We ran r2SCAN0 on KScS2 (C2) and found that its calculated min. direct gap is 4.743 eV.
We ran DFT-PBEsol on In2Te3 (R-3c) and found that its volume is 32.0 Å3/atom. Experimentally, In2Te3 (F-43m) has a volume of 35.18 Å³/atom (diffraction).
When rhombohedral Al$_{5}$P$_{2}$AsSb$_{2}$ (R3m) (ordered, space group R3m, 21% unlike pairs) is calculated with PET-MAD-S 1.6 (machine-learned potential), the single-crystal elastic constant C44 is 32.55 GPa, the highest phonon frequency at q = 0 for the cell used in the calculation is 448.8 cm-1, the E − E(R3m order, 29% unlike pairs) is -1.055 meV/atom, the VRH Poisson's ratio is 0.263, the Vickers hardness (empirical model) is 5.416 GPa and the longitudinal wave speed c$_{L}$ in a polycrystal is 5.637 km/s.
We ran r2SCAN+rVV10 on Fm-3m Pb(110) on Ia-3 Y2O3(110) (remark: this method failed a lab check: work of separation) and found that its work of separation W$_{sep}$ is 0.65 J/m².
When tetragonal MoSiO$_{5}$(001) surface (P4/n) is calculated with DFT (r2SCAN), the surface ionization potential is 8.44 eV.
We ran r2SCAN+U on tetragonal CaLaCoO$_{4}$ (I4mm) and found that its net magnetization is 0.00 μB per atom.
When monoclinic La$_{8}$Ir$_{4}$Ag (C2/m) is calculated with DFT (r2SCAN), the electron occupation of the 5d subshell per lanthanum atom is 2.1, the E$_{F}$-referenced center of mass of the occupied La 5d partial DOS is -2.17 eV, the electron occupation of the 4f subshell per lanthanum atom is 0.2, the E$_{F}$-referenced center of mass of the occupied La 4f partial DOS is -2.34 eV, the electron occupation of the 5d subshell per iridium atom is 8.0 and the E$_{F}$-referenced center of mass of the occupied Ir 5d partial DOS is -2.76 eV.
When O-site F in rhombohedral Ba$_{3}$Lu$_{4}$O$_{9}$ (R3) (9b site (0.0, 0.54, 0.58)) is calculated with hybrid DFT (HSE06), the zero-phonon energy for hole capture at a centre of charge 0 is 4.63 eV, the reorganization energy for hole capture by the q = 0 defect is 0.73 eV, the average phonon energy ⟨ħω⟩ for hole trapping at a defect of charge 0 is 42 meV, the HR factor S, lower limit (h⁺ capture, charge state 0) is 17.5, the classical energy barrier for hole capture by multiphonon emission at charge 0 is 5.17 eV and the photoluminescence peak energy for radiative recombination of a valence-band hole with the defect in charge state 0 is 3.90 eV.
We ran DFT-PBEsol on a neutral Rb vacancy (site 1 of 3) in FrRb3Se2 (P-4m2) (24-atom cell) and found that its calculated largest gap near E$_{F}$ is 1.627 eV and its calculated HOMO-LUMO energy gap ΔE$_{HL}$ is 0.000 eV.
When tetragonal PrNb$_{2}$Ir$_{2}$(104) surface (I4/mmm) is calculated with DFT-PBEsol, the γ$_{surf}$ is 1.96 J/m².
When monoclinic Lu$_{2}$NBr$_{3}$ (C2/m) is calculated with r2SCAN+rVV10, the electron band mass is 1.20 mₑ.
We ran DFT (r2SCAN) on rhombohedral Zr$_{4}$NbC$_{5}$ (R$\bar{3}$m) and found that its v$_{F}$ (rms) is 5.58 10⁵ m/s, its ω$_{p}$ (E ∥ a) is 4.02 eV, its plasma frequency ω$_{p}$ along b is 4.02 eV and its ħω_p,c is 3.68 eV.
We ran r2SCAN+rVV10 on orthorhombic Ca$_{5}$Sb$_{2}$Te$_{2}$ (Cmce) and found that its electron effective mass along the c axis is 0.68 mₑ, its conduction-band effective mass along b is 0.81 mₑ and its electron effective mass along the a axis is 14 mₑ.
When a Ti$_{3}$AlC$_{2}$(0001)/GaAs(111)B junction is calculated with r2SCAN+rVV10, the smallest cross-interface atomic separation is 2.50 Å and the interfacial dipole energy is -0.437 eV.
We ran DFT (r2SCAN) on cubic ZrCoNiAl (F$\bar{4}$3m) (remark: metallic, and in good metals electrons carry most of the heat) and found that its ratio of bulk to shear moduli (K/G) is 1.78, its longitudinal speed of sound is 6.34 km/s, its transverse acoustic velocity is 3.59 km/s, its average speed of sound is 3.99 km/s, its Debye temperature θ$_{D}$ is 491 K and its minimum lattice thermal conductivity κ$_{min}$ is 1.3 W/m·K.
We ran DFT (r2SCAN) on orthorhombic Ba$_{4}$AuZn$_{3}$ (Pmm2) and found that its N(E$_{F}$) with SOC is 0.89 per eV per atom.
When tetragonal Sr$_{2}$MgCu$_{4}$Zn$_{3}$ (P$\bar{4}$m2) is calculated with DFT (r2SCAN), the real dielectric function ε$_{1}$(633 nm) is -19 and the absorptive part ε$_{2}$ of the complex permittivity for 633 nm light is 10.
When orthorhombic Y$_{2}$RuFeZn (Imm2) is calculated with r2SCAN+rVV10, the calculated band gap E$_{g}$ is 0.00 eV.
When orthorhombic CsCoCl$_{3}$·2H$_{2}$O(100) surface (Pcca) (terminated by a half layer of CsCl over H, from the bulk band edges) is calculated with hybrid DFT (HSE06), the surface electron affinity (EA) is 2.25 eV.
We ran DFT (r2SCAN) on tetragonal VFePdPt (I$\bar{4}$m2) and found that its main component V$_{zz}$ of the EFG tensor at Pd is -7.13 ×10²¹ V/m², its (V$_{xx}$ − V$_{yy}$)/V$_{zz}$ at the Pd site is 0.00, its unsigned quadrupole coupling constant (QCC) of Pd is 114 MHz and its highest nuclear quadrupole resonance frequency of palladium is 34.1 MHz.
When W2Rh3B5 (Imm2) is calculated with DFT (r2SCAN), the mean atoms-in-molecules (AIM) charge on W is 1.15 e, the mean atoms-in-molecules (AIM) charge on Rh is -0.35 e and the mean atoms-in-molecules (AIM) charge on B is -0.25 e.
When triclinic La$_{2}$Ti$_{3}$O$_{9}$ (P$\bar{1}$) is calculated with DFT (r2SCAN), the high-frequency dielectric constant is 4.70, the vibrational part of the static dielectric constant is 22.6, the RI is 2.17, the birefringence magnitude is 0.135, the below-gap reflectance is 0.136 and the α$_{e}$ is 24.4 Å³ per formula unit.
When rhombohedral CaAg$_{6}$F$_{8}$ (R$\bar{3}$) is calculated with DFT (r2SCAN), the frequency of the strongest IR mode is 301 cm-1, the intensity of the strongest IR band is 881 km/mol, the total IR intensity is 2977 km/mol and the highest polar longitudinal optical phonon frequency is 375 cm-1.
We ran HSE06 + spin-orbit coupling on holes in orthorhombic SrYCuSe$_{2}$S (Cmcm) and found that its Seebeck coefficient (1e+18 cm⁻³ doping, 900 K) is 678 uV/K, its Seebeck coefficient (1e+19 cm⁻³ doping, 900 K) is 480 uV/K, its Seebeck coefficient (1e+20 cm⁻³ doping, 900 K) is 289 uV/K and its Seebeck coefficient (1e+21 cm⁻³ doping, 900 K) is 131 uV/K.